Computed values

1. Cr$_3$Ga$_2$V$_3$ in Pmm2, no. 25: r²SCAN d(log moment)/d(log volume) 2.76
2. CsYbSe2 in P63/mmc: r2SCAN+rVV10 d(log moment)/d(log volume) -0.05, bulk modulus B 37.2 GPa; vs lab value: bulk modulus 45.8 GPa (powder, 295 K, synchrotron XRD in a diamond anvil cell)
3. NbV14W in Cmmm: r²SCAN d(log moment)/d(log volume) 5.80, bulk modulus B 158 GPa
4. rock-salt EuO: r²SCAN d(log moment)/d(log volume) 0.05, bulk modulus B 105 GPa; vs lab value: bulk modulus 110 GPa
5. Pt$_2$SiYb in Pnma, no. 62: r²SCAN d(log moment)/d(log volume) -0.89, bulk modulus B 145 GPa
6. AgGaSr$_6$ in I4/mmm, no. 139: r²SCAN d(log moment)/d(log volume) 0.10, bulk modulus B 18.0 GPa
7. BaO$_9$V$_7$ in P4/mmm, no. 123: r2SCAN+U d(log moment)/d(log volume) 1.08, bulk modulus B 165 GPa
8. CoMoTaTi in F$\bar{4}$3m, no. 216: r²SCAN d(log moment)/d(log volume) 2.71, bulk modulus B 197 GPa